First-principles data

Sc₈O₃N₅ in R3̄m was studied in r²SCAN, where its density of states at the Fermi level equals 0.24 per eV per atom.
Ir-193 Mossbauer data on IrTm in Pm3̄m was studied in r²SCAN, where its chemical isomer shift of Ir relative to iridium metal equals 1.20 mm/s and its QS(Ir) equals 0.00 mm/s.
Within LDA+U, Li2ScAlO4 in R-3m is found to have a calculated direct gap Eg,dir of 3.317 eV.
Within r²SCAN, Nb₁₅Hf in Pm3̄m is found to have a shortest Nb–Nb distance of 2.83 Å and a dNN(Hf–Nb) of 2.91 Å.
Within r²SCAN, PtAl2 in Pnma is found to have a ΔEf of -0.86 eV/atom. Experimentally, PtAl2 (Fm-3m) has a formation enthalpy of -252 kJ/mol (quoted from the de Boer and Pretorius compilations).
Within r²SCAN, AlTi₃O in Cmcm is found to have a dNN(Ti–O) of 2.07 Å and a dNN(Ti–Al) of 2.68 Å.
Within r²SCAN, SrNi4Au8 in I4/mmm is found to have a Sr-site Vzz of 1.24 ×10²¹ V/m², a (Vxx − Vyy)/Vzz at the Sr site of 0.13, an unsigned quadrupole coupling constant (QCC) of Sr of 9.18 MHz and a Sr NQR frequency ν_NQR (highest line) of 1.53 MHz.
Within r2SCAN+rVV10, Zn₂Cd₂CsAs₃ in P4mm is found to have a mean atoms-in-molecules (AIM) charge on Cs of 0.77 e, a mean atoms-in-molecules (AIM) charge on Cd of 0.47 e, a mean atoms-in-molecules (AIM) charge on Zn of 0.58 e and a mean atoms-in-molecules (AIM) charge on As of -0.96 e.
BT2 in C2 was studied in r²SCAN, where its αe equals 2.85, its electron polaron binding energy equals 207 meV, its m*_pol (electron) equals 2.2 m₀, its hole polaron coupling constant (Froehlich alpha) equals 5.89 and its average longitudinal optical (LO) phonon energy equals 71 meV.
InCaF₅ in C2/c was studied in r²SCAN, where its F a-axis RMS displacement at 298 K equals 0.158 Å, its rms displacement of F along the b axis at 298 K equals 0.152 Å and its root-mean-square displacement of fluorine along the c axis at 298 K equals 0.170 Å.
Within evGW@r2SCAN, Al₃GaN₄ in R3m (+2% biaxial strain in the (0001) plane) is found to have a calculated direct gap Eg,dir of 4.994 eV. When Al0.75Ga0.25N (alloy, wurtzite, P63mc) is measured, the band gap is 5.25 eV (film, 300 K, deep-UV photoluminescence).
Within r²SCAN, Al₄Ni₂HfY in Amm2 is found to have a mean atomic volume of 16.3 Å^3/atom.
Sr2Pd2In in C2/c was studied in r²SCAN, where its Tc (μ* = 0.10) equals 0.00 K and its Tc (μ* = 0.16) equals 0.00 K.
Within r2SCAN with the coupling to phonons, Sc₃C₄ in Cmcm (spin-orbit: if heavy) is found to have an electronic heat capacity coefficient calculated with r2SCAN, after any correction for spin-orbit interaction of 5.83 mJ/(mol K²).
Within PBEsol+DMFT, Fe5Co4Ni in P4/m is found to have a maximum PM-phase persistent d-shell moment of 2.301 μB and a maximum instantaneous local moment of a d shell of 2.606 μB.
Within r2SCAN+rVV10, Sn₂Cs₂SeS₂ in C2/m is found to have an occupied Se 4p band center relative to the valence band maximum of -2.34 eV, an electron occupation of the 3p subshell per sulfur atom of 4.9 and an occupied S 3p band center relative to the valence band maximum of -2.96 eV.
Within r2SCAN+U, MoLiF₆ in C2/m is found to have a mean atoms-in-molecules (AIM) charge on Li of 0.93 e, a mean atoms-in-molecules (AIM) charge on Mo of 3.02 e and a mean atoms-in-molecules (AIM) charge on F of -0.66 e.
Within r²SCAN, TiHf₂As₃ in P3̄m1 is found to have a mean Bader atomic volume of hafnium of 14.0 Å^3, a mean Bader atomic volume of titanium of 10.9 Å^3 and a mean Bader atomic volume of arsenic of 25.1 Å^3.
Eu-151 Mossbauer data on In₃TlEu₂ in P3m1 was studied in r²SCAN, where its average Mössbauer isomer shift (IS) referenced to EuF₃ equals -10.6 mm/s.
MnVSrP₂ in I4̄m2 was studied in HSE, where its calculated electronic band gap equals 0.00 eV.
Within r2SCAN+DMFT at 600 K with a fixed double counting, MnFe3B5 in Cmcm (double counting: fixed, kelvin: 600) is found to have a magnetic-ion character at the poorer band edge in DMFT, set to 0 if gapless or if a wide band determines the gap of 0.00 %.
Conduction-band electrons in barium trisulfide in P4̄2₁m was studied in HSE06 + spin-orbit coupling, where its 900 K Seebeck coefficient when doped to 1e+18 carriers per cubic centimeter equals -661 μV/K, its 900 K Seebeck coefficient when doped to 1e+19 carriers per cubic centimeter equals -463 μV/K, its 900 K Seebeck coefficient when doped to 1e+20 carriers per cubic centimeter equals -271 μV/K and its 900 K Seebeck coefficient when doped to 1e+21 carriers per cubic centimeter equals -117 μV/K.
CsTl2PaBr8 in P2/m was studied in r2SCAN+rVV10, where its calculated Eg (direct) equals 1.20 eV and its calculated energy gap including spin-orbit interaction equals 1.04 eV.
Within WC, Ag₃Ge in Pmmn is found to have a density of states within about 0.4 eV of the Fermi energy of 0.273 states/eV per atom.
Within r2SCAN+rVV10, C₁₄H₁₃BrClN₃O₃ in P1̄ is found to have a mean Bader atomic volume of carbon of 9.3 Å^3, a mean Bader atomic volume of hydrogen of 5.4 Å^3, a mean Bader atomic volume of oxygen of 16.1 Å^3, a mean Bader atomic volume of nitrogen of 13.8 Å^3, a mean Bader atomic volume of bromine of 33.4 Å^3 and a mean Bader atomic volume of chlorine of 31.0 Å^3.
the scheelite-structured CaMoO₄(001)–Pd(001) interface was studied in r2SCAN+rVV10, where its metal–substrate distance equals 1.88 Å.
BeCd₃S₄ in I4̄2m was studied in HSE06 with spin-orbit coupling where it matters, averaged at 300 K, over all directions, where its direction-averaged hole mass from HSE06 equals 0.94 m₀.
AgRhTeO6 in P-31c was studied in r²SCAN, where its mean atomic volume equals 12.3 Å^3/atom.
Within MACE-MPA-0 (machine-learned potential), Na2Nb2Se3Te in P3m1 is found to have a ΔEf of -0.90 eV/atom.
Within r2SCAN+rVV10 with HSE06 band edges, H at an interstitial site in inverse perovskite Sr₃GeO in Pnma is found to have a zero-phonon line energy E_ZPL for capture of an electron by the defect with charge 0 of 0.45 eV, a lattice reorganization energy λ (e⁻ capture, initial q = 0) of 0.45 eV, an average phonon energy for electron capture in charge state 0 of 54 meV and a classical ΔEb for nonradiative electron capture at charge 0 of 0.00 eV.
A Ge monovacancy in germanium disulphide in P4₂/nmc was studied in r2SCAN+rVV10 with HSE06 band edges, where its ZPL energy for hole capture by the -1 charge state equals 1.41 eV and its classical nonradiative hole-trapping barrier (defect charge -1 before capture) equals 0.03 eV.
orthorhombic silicon(IV) sulfide in Ibam (-0.5% uniaxial strain along [100]) was studied in r2SCAN+D3(BJ), where its lowest zone-centre optic mode frequency (negative when imaginary) equals 83.58 cm⁻¹.